When CoPdAs in Pnma is calculated with r2SCAN, the reflectance at 589 nm is 52.53 %, the n(589 nm) is 3.392, the 589 nm extinction coefficient is 3.049, the n(193 nm) is 1.898 and the 193 nm extinction coefficient is 2.032.

We ran r²SCAN+rVV10 on Tl2ReBr6 in Fm-3m and found that its average Bader volume of Tl is 31.1 Å^3, its average Bader volume of Re is 14.6 Å^3 and its average Bader volume of Br is 31.9 Å^3.

We ran r2SCAN on LaCuPb in P63/mmc and found that its electric field gradient Vzz at La is -0.53 ×10²¹ V/m², its asymmetry parameter η of the La EFG tensor is 0.00, its magnitude of the La quadrupole coupling constant is 2.63 MHz, its highest La NQR frequency is 0.563 MHz, its electric field gradient Vzz at Cu is 5.59 ×10²¹ V/m² and its asymmetry parameter η of the Cu EFG tensor is 0.00.

When K2Li2NpO4 in C2/m is calculated with r2SCAN, the formation energy is -2.4 eV per atom.

When LaMo2F11 in Ibam is calculated with r²SCAN+U shifted to the HSE06 gap, the refractive index for 589 nm light polarised parallel to the a-axis is 1.65, the n (E ∥ b, λ = 589 nm) is 1.66 and the refractive index along the c axis at 589 nm is 1.64.

We ran r²SCAN+rVV10 on La6S5 in C2/m and found that its single-crystal elastic constant C46 is 19.3 GPa.

When ZnCoON in P4/nmm is calculated with r2SCAN, the net magnetic moment μ is 0.0 μB per atom.

When Ba3Sc2O5S in P4/mmm (for T = 600 K) is calculated with r2SCAN, the force from third-order IFCs as % of that from second-order IFCs at classical thermal displacements is 20, the four-phonon share of heat-carrying phonon scattering in per cent is 16 and the coherence contribution to lattice thermal conductivity in percent is 20.

When a (10-11)-oriented surface of Pd2Te3 in R-3c (11.5 Å thin film) is calculated with PBEsol, the work function is 5.0 eV.

When TiPd6Cu2 in C2/m is calculated with r2SCAN, the ε2 at 0.5 eV excluding the intraband (Drude) term is 84, the ε2 at 0.75 eV excluding the intraband (Drude) term is 56, the ε2 at 1 eV excluding the intraband (Drude) term is 54, the ε2 at 1.25 eV excluding the intraband (Drude) term is 47, the ε2 at 1.5 eV excluding the intraband (Drude) term is 41 and the ε2 at 2 eV excluding the intraband (Drude) term is 26.

We ran r2SCAN on CaHgF4 in P4/mmm (remark: doubtful: two programs disagree under PBEsol) and found that its 193 nm extinction coefficient is 0.375.

When Cu2InAlSe3S in P1 is calculated with r2SCAN, the energy above the convex hull is 24 meV per atom, the cohesive energy of the solid is 3.73 eV per atom and the ρ is 5.04 g cm⁻³.

We ran r²SCAN+DMFT at 600 K, paramagnetic on Ba2TiNbO6 in I41/amd (double counting: following, bands: r2scan, kelvin: 600) and found that its PM-state E_gap (DMFT) is 0.0 eV, its DMFT mass enhancement is 1.23, its γ_DMFT per f.u. is 5.0 mJ/(mol K²), its maximum persistent local magnetic moment along one axis in the paramagnetic state (DMFT) is 0.20 μB and its largest single-axis instantaneous local moment from dynamical mean-field theory is 1.45 μB.

We ran r²SCAN+U shifted to the HSE06 gap on Cs2RbMn2F7 in I4/mmm and found that its long-wavelength index of refraction is 1.54, its optical dielectric constant is 2.36, its n(589 nm) is 1.55, its long-wavelength birefringence is 0.001, its optical birefringence at 589 nm is 0.001 and its constringence is 74.

We ran r2SCAN on CaAg3Ga3 in P2_1/m and found that its cell parameter a is 6.830 Å, its b lattice parameter is 4.385 Å, its c is 9.516 Å, its ρ is 7.149 g cm⁻³, its average nearest-neighbor distance is 2.700 Å and its conventional-cell β is 111.0 deg.

We ran r2SCAN on CsNa4Cu3F12 in Im-3 and found that its relative change in magnetic moment per unit volumetric strain, (dM/M)/(dV/V) is 0.03 and its bulk modulus is 45.3 GPa.

When Mg2MoO4(SeO3) in P2_1 is calculated with r2SCAN (remark: signs depend on the cell's orientation), the d16 coefficient for second-harmonic generation is 0.82 pm/V, the d23 coefficient for second-harmonic generation is 0.29 pm/V, the d22 coefficient for second-harmonic generation is -0.24 pm/V and the d14 coefficient for second-harmonic generation is -0.03 pm/V.

When Ni4Co2PdSe12 in C2/m is calculated with r²SCAN+rVV10, the formation energy is -0.3 eV per atom.

When Ba2PtSe in R-3m (at 600 K) is calculated with r²SCAN+rVV10, the lattice thermal conductivity κL of an individual 100 nm crystallite along the a axis is 1.2 W/mK, the lattice thermal conductivity along the b axis within a single 100 nm grain is 1.2 W/mK and the intragranular κ_lat along the c axis (grain size 100 nm) is 1.1 W/mK.

When cuprous aluminate in Pna2_1 is calculated with the study of doping limits (r²SCAN, against HSE06's band edges), the n-type doping limit below the conduction band minimum is 1.17 eV and the p-type doping limit above the VBM is -0.15 eV.

We ran r2SCAN on RhPO4 in Imma and found that its conduction-band effective mass along b is 0.39 m0, its electron effective mass me* along the a direction is 12 m0 and its electron effective mass along the c axis is 17 m0.

We ran LDA on BaGa3AlThN6 in P1 (compare: mixture) and found that its computed Eg (LDA) is 2.17 eV.

When I4mm Pb2ZrTiO6(110) [perovskite (100)] on Fdd2 Sr3P4(110) is calculated with r²SCAN+rVV10, the interface separation energy is 1.17 J/m^2, the closest atomic contact across the interface is 2.39 Å and the interface dipole Δ is 0.09 eV.

We ran r2SCAN on MgIn2As2 in P6_3/mmc and found that its average Bader volume of Mg is 6.8 Å^3, its average Bader volume of In is 25.9 Å^3 and its average Bader volume of As is 32.8 Å^3.

We ran r2SCAN on Ca2MgNpN4 in I4/mmm (for T = 300 K) and found that its 50% quantile of the κL-weighted phonon frequency distribution for a 100 nm grain size is 96 1/cm and its 90% quantile of the κL-weighted phonon frequency distribution for a 100 nm grain size is 364 1/cm.

We ran r²SCAN+rVV10 on Ru2IrO7 in P21212 and found that its average volume per atom is 10 Å³/atom.

When Nb2Ir2InSb in I-42d is calculated with r²SCAN + SOC (remark: The undoped crystal's own electrons and holes change the coefficient by 10 μV/K or more up to 10¹⁸ per cm³ at 600 K and up to 10¹⁹ at 900 K, and the second set's often at heavier doping and lower temperature too. Those values, of which some even have their sign reversed, hang on the gap, and on giving electrons and holes the same relaxation time. HSE06 gives these bands a gap of 1.00 eV), the a-axis electrical conductivity per relaxation time σ/τ of the undoped material at 300 K is 3.4e-05 ×10¹⁸ per Ω m s, the a-axis electrical conductivity per relaxation time σ/τ of the undoped material at 600 K is 0.025 ×10¹⁸ per Ω m s, the a-axis electrical conductivity per relaxation time σ/τ of the undoped material at 900 K is 0.30 ×10¹⁸ per Ω m s, the c-axis electrical conductivity per relaxation time σ/τ of the undoped material at 300 K is 1.5e-05 ×10¹⁸ per Ω m s, the c-axis electrical conductivity per relaxation time σ/τ of the undoped material at 600 K is 0.014 ×10¹⁸ per Ω m s and the c-axis electrical conductivity per relaxation time σ/τ of the undoped material at 900 K is 0.18 ×10¹⁸ per Ω m s.

Experiment gives Mn2FeGa (tetragonal Heusler (D0_22-type), I4/mmm) a saturation moment per atom of 0.1775 μB (5 K, magnetometry). When Mn2FeGa in P4/mmm is calculated with r2SCAN, the net magnetic moment μ is 0.0 μB per atom.

When I-42m Cu2ZnGeS4(001) on R-3m B6O(01-12) is calculated with r²SCAN+rVV10 with HSE06 band edges, the VBM of the film relative to the substrate is 0.885 eV and the CBM of the film relative to the substrate is -0.257 eV.

When SrTiP2O8 in C2/m is calculated with r2SCAN, the softest optical mode frequency at q = 0 (negative if unstable) is 30.52 1/cm, the mean electronic dielectric constant ε∞ is 3.342 and the directionally averaged long-wavelength refractive index is 1.828.

When RbKSn2O3 in R-3m is calculated with HSE06, the computed direct band gap is 1.83 eV, the computed Eg (with SOC) is 1.73 eV, the ρ is 4.27 g cm⁻³ and the decomposition energy (negative if stable) is 3 meV per atom.

We ran r2SCAN on Ce2Fe17N3 in R-3m and found that its Drude plasma energy ħΩ_p is 1.76 eV, its root-mean-square Fermi velocity is 1.81 ×10⁵ m/s, its ρ·λ is 34.3 ×10⁻¹⁶ Ω m², its plasma frequency along the direction where it is lowest is 1.59 eV, its maximum plasma frequency is 2.07 eV and its ρλ product along the best axis is 29.2 ×10⁻¹⁶ Ω m².